DFT results

Ag3PS4 (space group Pmn21) ((001)-plane biaxial strain: +1.5%, cell clamped out of plane) was studied in HSE06, where its lowest optical phonon at the zone centre (negative if imaginary) equals 28.31 cm⁻¹. YCuNiGe2 (space group I-4m2) was studied in r2SCAN, where its reflectance at 589 nm equals 42.05 %, its refractive index at 589 nm equals 2.598, its extinction coefficient at 589 nm equals 2.233, its refractive index at 193 nm equals 1.644 and its extinction coefficient at 193 nm equals 2.325. CaCoTeO6 (space group C2) was studied in r²SCAN+U, where its mean phonon frequency (Ca) equals 200 cm-1, its mean phonon frequency (Co) equals 358 cm-1, its mean phonon frequency (Te) equals 250 cm-1 and its mean phonon frequency (O) equals 475 cm-1. LaRu2P2 (space group I4/mmm) was studied in r2SCAN, where its phonon-limited resistivity at 300 K equals 44.0 μΩ cm. Experiment gives LaRu2P2 (I4/mmm) a resistivity of 110 μΩ cm (in the basal plane, 300 K, as recorded in the Material Properties Open Database). Within r2SCAN, Nd15Bi2O4(AsO4)15 (space group P1) is found to have an energy of formation of -2.45 eV/atom. Within r2SCAN, BaNiGa3 (space group Cmcm) is found to have a reflectance (450 nm) of 47 %, a reflectance (550 nm) of 54 %, a reflectance (633 nm) of 62 % and a reflectance (650 nm) of 63 %. NaLiCaI4 (space group P2/m) was studied in r2SCAN, where its density equals 3.84 g/cm³, its energy above competing phases equals 12 meV/atom and its cohesive energy equals 3.00 eV/atom. Within r2SCAN, Zr4Ru (space group I4/m) is found to have an energy of formation of -0.28 eV/atom. Within r²SCAN+U and HSE06, MgNiF4 (space group I41md) is found to have an elastic constant (C11) of 228 GPa, an elastic constant (C12) of 23.6 GPa, an elastic constant (C13) of 80.9 GPa, an elastic constant (C33) of 211 GPa, an elastic constant (C44) of 50.3 GPa and an elastic constant (C66) of 18.9 GPa. FeRuIr4 (space group Pmmm) was studied in r2SCAN, where its elastic constant (C11) equals 624 GPa, its elastic constant (C12) equals 226 GPa, its elastic constant (C13) equals 133 GPa, its elastic constant (C22) equals 508 GPa, its elastic constant (C23) equals 232 GPa and its elastic constant (C33) equals 594 GPa. A missing Zr atom (VZr) in BaZr(BO3)2 (space group R-3) was studied in r²SCAN with HSE06 band edges, where its zero phonon line (electron capture at charge -3) equals 3.38 eV, its relaxation energy (electron capture at charge -3) equals 1.64 eV, its mean phonon energy (electron capture at charge -3) equals 83 meV, its classical barrier to nonradiative capture (electron capture at charge -3) equals 0.47 eV, its emission peak if radiative (electron capture at charge -3) equals 1.75 eV and its emission width at 300 K (electron capture at charge -3) equals 0.90 eV. CrTiN2 (space group R-3m) was studied in r2SCAN, where its shear modulus equals 193 GPa and its Young's modulus equals 472 GPa. Ni diffusing interstitially in bixbyite In2O3 (2+ charge state, unpaired electrons: 2) was studied in RPA+ on HSE06's orbitals (remark: this method missed its lab check), where its migration barrier (in all three dimensions) equals 1.30 eV. Within r²SCAN+rVV10, HgInPSe (space group R3m) is found to have a mean electron mass of 0.04 m_e. Within r2SCAN, Ti5HgPbB8 (space group P3m1) is found to have a density of 7.32 g/cm³, an energy above competing phases of 53 meV/atom, a cohesive energy of 5.94 eV/atom and a states at Fermi level of 0.33 per eV per atom. MgN2Cl2 (space group C2/m) was studied in r²SCAN with spin–orbit coupling, where its valence spin splitting equals 0.00 meV, its valence spin splitting coefficient α equals 0.00 eV Å, its conduction spin splitting equals 0.00 meV and its conduction spin splitting coefficient α equals 0.00 eV Å. V2GaC (space group R3m) was studied in PBEsol, where its phonon-limited resistivity at 300 K equals 15.4 μΩ cm. V3W3N4 (space group P4mm) was studied in rev-vdW-DF2, where its density of states within about 0.2 eV of the Fermi level equals 0.455 states/eV per atom. Li4CrAsO6 (space group C2) was studied in r²SCAN+U, where its nearest neighbours (As–O) equals 1.84 Å, its nearest neighbours (Cr–O) equals 1.98 Å and its nearest neighbours (Li–O) equals 2.02 Å. Sc5Ga2Sn (space group I4/mcm) was studied in r2SCAN, where its energy of formation equals -0.66 eV/atom. SrFe4Sb12 (space group Im-3) was studied in r2SCAN, where its states at the Fermi level per eV per atom of its element (Sr 4d) equals 0.19, its states at the Fermi level per eV per atom of its element (Fe 3d) equals 0.64, its states at the Fermi level per eV per atom of its element (Sb 5s) equals 0.017 and its states at the Fermi level per eV per atom of its element (Sb 5p) equals 0.12. Within r2SCAN, Ca2Pt2Ga (space group Immm) is found to have a states at the Fermi level of 0.40 per eV per atom. MoFe4Pt (space group F-43m) was studied in r2SCAN, where its site moments (Mo) equals -1.40 μB, its site moments (Fe) equals 2.59 μB and its site moments (Pt) equals 0.15 μB. Within r2SCAN, ScRh4CuIn2 (space group P4/mmm) is found to have a mean Bader charge (Sc) of 1.60 e, a mean Bader charge (Rh) of -0.73 e, a mean Bader charge (Cu) of 0.16 e and a mean Bader charge (In) of 0.57 e. Within r²SCAN with spin–orbit coupling, K2FeGeTe4 (space group I-42m) is found to have a magnetic anisotropy constant of -1.07 MJ/m³, a magnetic anisotropy energy of -1.7 meV per magnetic atom and a spin magnetisation of 0.18 T. CsRbThSrS4 (space group P2/m) was studied in PBEsol, where its shear modulus (Hill average) equals 21.94 GPa, its Young's modulus (Hill average) equals 55.43 GPa, its Poisson's ratio (Hill average) equals 0.263, its longitudinal speed of sound in a polycrystal equals 3.876 km/s and its transverse speed of sound in a polycrystal equals 2.197 km/s. Within a hydrogen-like model (on r²SCAN+rVV10's band mass), Zn on the Ga site (ZnGa) in In2Ga7AlAs10 (space group P1) (remark: a hydrogen-like estimate) is found to have a defect's acceptor level, above the valence-band top of 0.04 eV and a defect's deepest level, from the nearer band edge of 0.04 eV. Conduction-band electrons in Ba2ZnBi2 (space group Ibam) was studied in HSE06 with spin–orbit coupling, where its Seebeck coefficient at 900 K (doping 1e+18 per cm³) equals 26 μV/K, its Seebeck coefficient at 900 K (doping 1e+19 per cm³) equals 20 μV/K, its Seebeck coefficient at 900 K (doping 1e+20 per cm³) equals -34 μV/K and its Seebeck coefficient at 900 K (doping 1e+21 per cm³) equals -92 μV/K. Pb2SeS (space group P4mm) was studied in rev-vdW-DF2, where its volume equals 28.8 Å³/atom. Nb3Ru4Ag (space group I4/mmm) was studied in r2SCAN, where its energy of formation equals -0.19 eV/atom. Within r²SCAN+rVV10, C24H26N4O14Zn (space group P-1) is found to have an energy above hull of 317 meV/atom, a cohesive energy of 4.80 eV/atom and a density of 1.74 g/cm³. amorphous Ta54Ge26Ti20 oxide was studied in r²SCAN+rVV10 (remark: a learned potential made the glass; this method failed its lab check; its conductivities tend to be low), where its Allen-Feldman thermal conductivity (100 K) equals 0.364 W/(m K), its Allen-Feldman thermal conductivity (150 K) equals 0.491 W/(m K), its Allen-Feldman thermal conductivity (200 K) equals 0.582 W/(m K), its Allen-Feldman thermal conductivity (250 K) equals 0.650 W/(m K), its Allen-Feldman thermal conductivity (400 K) equals 0.770 W/(m K) and its Allen-Feldman thermal conductivity (500 K) equals 0.811 W/(m K).